{"compound": "TiAgAl2", "space_group": "P4/mmm", "method": "PBE", "frequency of the lowest Γ-point optical mode (negative values denote imaginary frequencies) [1/cm]": 87.18}
{"compound": "delafossite silver indium oxide", "space_group": "R-3m", "system": "(0001) biaxial strain, ε = +3.6%", "method": "PBEsol", "frequency of the lowest Γ-point optical mode (negative values denote imaginary frequencies) [1/cm]": 87.34, "direction-averaged lattice contribution to the thermal conductivity at 300 K [W/(m K)]": 14.99, "κ_L (⊥ c, 300 K) [W/(m K)]": 12.40, "c-axis κ_lat at 300 K [W/(m K)]": 20.18, "average lattice thermal conductivity of the isotopically pure crystal at 300 K [W/(m K)]": 15.07}
{"compound": "TaMo2", "space_group": "P-3m1", "method": "PBEsol", "frequency of the lowest Γ-point optical mode (negative values denote imaginary frequencies) [1/cm]": 166.6, "phonon-limited basal-plane resistivity at 300 K [μΩ-cm]": 4.554, "c-axis electron-phonon resistivity at 300 K [μΩ-cm]": 4.255, "dimensionless electron–phonon coupling λ_el-ph": 0.247, "electronic mean free path ℓ at 300 K [nm]": 18.03}
{"compound": "TaRhCo2", "space_group": "P4/mmm", "method": "r2SCAN", "frequency of the lowest Γ-point optical mode (negative values denote imaginary frequencies) [1/cm]": 138.8}
{"compound": "Sc2InAlN4", "space_group": "R3m", "method": "PET-MAD-S 1.6 (machine-learned potential)", "frequency of the lowest Γ-point optical mode (negative values denote imaginary frequencies) [1/cm]": 120.7}
{"compound": "Cu2AlGaO4", "space_group": "P-3m1", "method": "PBE", "frequency of the lowest Γ-point optical mode (negative values denote imaginary frequencies) [1/cm]": 61.78, "one-third of the trace of the high-frequency dielectric tensor": 5.643}
{"compound": "anatase TiO2", "space_group": "I41/amd", "system": "+2% biaxial strain in the (001) plane", "method": "PBEsol", "frequency of the lowest Γ-point optical mode (negative values denote imaginary frequencies) [1/cm]": 97.35, "direction-averaged lattice contribution to the thermal conductivity at 300 K [W/(m K)]": 5.838, "κ_L (⊥ c, 300 K) [W/(m K)]": 6.958, "c-axis κ_lat at 300 K [W/(m K)]": 3.598, "average lattice thermal conductivity of the isotopically pure crystal at 300 K [W/(m K)]": 5.847, "expt.": "TiO2 (I41/amd): thermal conductivity = 13.9 W/(m K) (film, 345 nm, in the basal plane, 295 K, beam-offset time-domain thermoreflectance), thermal conductivity = 4.3 W/(m K) (film, 345 nm, along c, 295 K, time-domain thermoreflectance); TiO2 (anatase, I41/amd): thermal conductivity = 5.7 W/(m K) (300 nm polycrystalline sputtered film, through-thickness, electrical conductivity below 3 S/m, pulsed light heating thermoreflectance)"}
{"compound": "RhRu3", "space_group": "P-6m2", "method": "MACE-MPA-0 (machine-learned potential)", "frequency of the lowest Γ-point optical mode (negative values denote imaginary frequencies) [1/cm]": 126.8}
{"compound": "A15 Ta3Au", "space_group": "Pm-3n", "method": "r2SCAN", "frequency of the lowest Γ-point optical mode (negative values denote imaginary frequencies) [1/cm]": 78.45}
{"compound": "WMoC", "space_group": "P3m1", "method": "r2SCAN", "frequency of the lowest Γ-point optical mode (negative values denote imaginary frequencies) [1/cm]": 160.9, "phonon-limited basal-plane resistivity at 300 K [μΩ-cm]": 17.13, "c-axis electron-phonon resistivity at 300 K [μΩ-cm]": 10.01, "dimensionless electron–phonon coupling λ_el-ph": 0.560, "electronic mean free path ℓ at 300 K [nm]": 5.827}
{"compound": "rock-salt hafnium(III) nitride", "space_group": "Fm-3m", "system": "ε = +1.6% along [110], all other strain components zero", "method": "PBEsol", "frequency of the lowest Γ-point optical mode (negative values denote imaginary frequencies) [1/cm]": 479.4, "dimensionless electron–phonon coupling λ_el-ph": 0.751, "electronic mean free path ℓ at 300 K [nm]": 5.664}
{"compound": "OsFe3B8", "space_group": "Amm2", "method": "SevenNet-l3i5 (machine-learned potential)", "frequency of the lowest Γ-point optical mode (negative values denote imaginary frequencies) [1/cm]": 109.8}